Within r2SCAN+rVV10, cubic Mo3Ge (110)/zinc-blende BeTe (110) is found to have a shortest interfacial contact distance of 2.36 angstrom and an interface dipole potential of -0.0756 eV.
Within HSE06, delafossite AgAlO2 (R-3m) is found to have a computed energy band gap of 2.83 eV. Measurements on AgAlO2 (R-3m) find a band gap of 3.2 eV (3-layer polytype, powder, diffuse reflectance).
Within r2SCAN, AuZn6Ga (P-1) is found to have a shortest Zn–Zn distance of 2.56 angstrom, a minimum Zn–Ga interatomic distance of 2.58 angstrom and a minimum Au–Zn interatomic distance of 2.62 angstrom.
Within r2SCAN+rVV10, Sr2BiAlSe5 (Cmc21) (for T = 600 K) is found to have a median MFP of heat-carrying phonons of 7.0 nm, a median group velocity of heat-carrying phonons of 1.6 km s⁻¹ and a median heat-carrier lifetime of 4.2 ps.
Within r2SCAN+rVV10, C2/m As2Te3(100) on P-31m BaSb2O6(10-11) is found to have a W_sep of 0.30 J m⁻², a shortest interfacial contact distance of 3.08 angstrom and an interface dipole potential of -0.68 eV.
Nb2MoO8 (Cmm2) was studied in PET-MAD-S 1.6 (machine-learned potential), where its average volume per atom equals 14.0 Å^3/atom.
LaFe2Si (R-3m) was studied in r2SCAN, where its principal component of the electric field gradient at the lanthanum site equals -15.9 ×10²¹ V/m², its η of the EFG at La equals 0.00, its magnitude of e²qQ/h at the La site equals 79.4 MHz, its La NQR frequency ν_NQR (highest line) equals 17.0 MHz, its principal component of the electric field gradient at the iron site equals 5.65 ×10²¹ V/m² and its η of the EFG at Fe equals 0.00.
CaSb3Se6 (P21/m) was studied in r2SCAN+rVV10, where its C11 equals 55.8 GPa, its C12 equals 21.1 GPa, its C13 equals 21.0 GPa, its C22 equals 87.0 GPa, its C23 equals 19.8 GPa and its C33 equals 48.4 GPa.
In2AlGaN2Sb2 (Pm) was studied in LDA, where its ΔE_f equals -0.16 eV/atom.
MgHg5S3Te3 (P3m1) was studied in MACE-MPA-0 (machine-learned potential) (remark: without LO-TO splitting), where its maximum zone-center phonon frequency (no LO-TO splitting) equals 306 1/cm.
Within HSE06, In3Ga2P4As (Imm2) (remark: without LO-TO splitting) is found to have a maximum zone-center phonon frequency (no LO-TO splitting) of 356 1/cm.
Within r2SCAN, Sr3RuN3 (Cmcm) is found to have a minimum Ru–N interatomic distance of 1.86 angstrom and a minimum Sr–N interatomic distance of 2.51 angstrom.
Within PBE+D3, NiWO4 (P2/c) is found to have a static relative permittivity of 19.6. When NiWO4 (P2/c) is measured, the static permittivity is 19.7 (298 K, epsilon33 component, 5-500 kHz).
Within r2SCAN+rVV10, K5AgBi2 (R-3m) is found to have an average phonon frequency of the K atoms of 92 1/cm, an average phonon frequency of the Ag atoms of 81 1/cm and an average phonon frequency of the Bi atoms of 58 1/cm.
Cs3SrCd2F9 (P-3m1) was studied in r2SCAN, where its energy above the hull (EAH) equals 11 meV/atom, its atomisation energy per atom equals 3.97 eV/atom and its ρ_calc equals 5.12 g/cm3.
Within r2SCAN+DMFT at 600 K, paramagnetic, Li2VN2 (P42/nmc) (double counting: following, bands: r2scan, kelvin: 600) is found to have a computed paramagnetic-phase band gap from dynamical mean-field theory of 0.0 eV, a largest long-lived local moment along one axis in paramagnetic DMFT of 0.50 Bohr magnetons and a maximum instantaneous local moment along a single axis (DMFT) of 1.66 Bohr magnetons.
MgYPdAg (F-43m) was studied in SevenNet-l3i5 (machine-learned potential), where its average volume per atom equals 20.4 Å^3/atom.
Within r2SCAN+rVV10, Al2SiAs2Se2 (P-42m) is found to have a ρ_calc of 4.04 g/cm3, an E_compound − E_competing phases of 76 meV/atom and an atomisation energy per atom of 3.95 eV/atom.
Within r2SCAN, Tb4RhIn (F-43m) is found to have an electron count per formula unit in the interstitial region of 0.04.
FeAl6Ge2 (P-62m) was studied in r2SCAN + SOC, where its m_L(Fe) with spins along the c direction equals 0.014 Bohr magnetons and its m_orb(Fe) for M ∥ a equals 0.022 Bohr magnetons.
PbH3BCl5NSi (P21/m) was studied in r2SCAN+rVV10, where its ΔE_f equals -0.70 eV/atom.
Within r2SCAN, Cs3RbOs2O8 (P-3m1) is found to have a ⟨V_Bader⟩(Cs) of 36.3 Å^3, a ⟨V_Bader⟩(Rb) of 24.2 Å^3, a ⟨V_Bader⟩(Os) of 14.6 Å^3 and a ⟨V_Bader⟩(O) of 18.9 Å^3.
Within r2SCAN+rVV10, C6H6CuN2O4 (C2/c) is found to have a maximum phonon frequency of 3227 1/cm, an average phonon frequency of 987 1/cm, a Θ_D from the first moment of the phonon DOS of 1893 K, a widest phononic band gap of 1347 1/cm, a zero-point vibrational energy (ZPVE) of 183.5 meV/atom and a gravimetric heat capacity at constant volume (298 K) of 0.899 J/g·K.
Within r2SCAN, VAuZn (Cmcm) is found to have a computed energy band gap of 0.00 eV.
Within r2SCAN, Mg3PtAg2 (P4/mmm) is found to have an imaginary dielectric function ε_2 (interband only) at 3 eV of 5.1 and an imaginary dielectric function ε_2 (interband only) at 5 eV of 3.7.
The 151Eu Mössbauer effect in CaEu2I6 (P-31m) was studied in r2SCAN+rVV10, where its Eu isomer shift δ (vs. EuF3) equals -13.4 mm/s, its quadrupole coupling eQV_zz at the Eu site equals -0.27 mm/s, its principal component of the electric field gradient at the europium site equals -0.21 ×10²¹ V/m² and its η of the EFG at Eu equals 0.00.
Ba2CuTeO6 (C2/m) (with r2SCAN cell and atomic positions) was studied in HLE17, where its computed energy band gap equals 1.05 eV.
NiAg (Pmma) was studied in r2SCAN, where its near-Fermi-level density of states (DOS, window half-width ≈ 0.2 eV) equals 0.963 states/eV per atom, its mean magnitude of the group velocity on the Fermi surface equals 3.109 10⁵ m/s, its spin polarisation near the Fermi level equals -65.80 % and its highest spin moment of any atom equals 0.594 Bohr magnetons.
Within r2SCAN+rVV10, monoclinic ZrSe3 (001)/zircon-type HfSiO4 (101) is found to have a W_sep of 0.51 J m⁻², a shortest interfacial contact distance of 2.97 angstrom and an interface dipole potential of -0.56 eV.
Within r2SCAN, MgNi2P (Cmcm) is found to have a minimum Ni–P interatomic distance of 2.21 angstrom and a minimum Mg–P interatomic distance of 2.59 angstrom.
Within r2SCAN, Y2CoRh (P4/mmm) is found to have a volume-normalized absorption cross section of a small nanosphere in water (400–700 nm) of 18 μm²/μm³ and a volume-normalized absorption cross section of a small nanosphere in water (700–1350 nm) of 4.7 μm²/μm³.
Within r2SCAN+rVV10, bcc Nb (110)/cubic CdTe (110) is found to have a shortest interfacial contact distance of 2.79 angstrom and an interface dipole potential of 0.817 eV.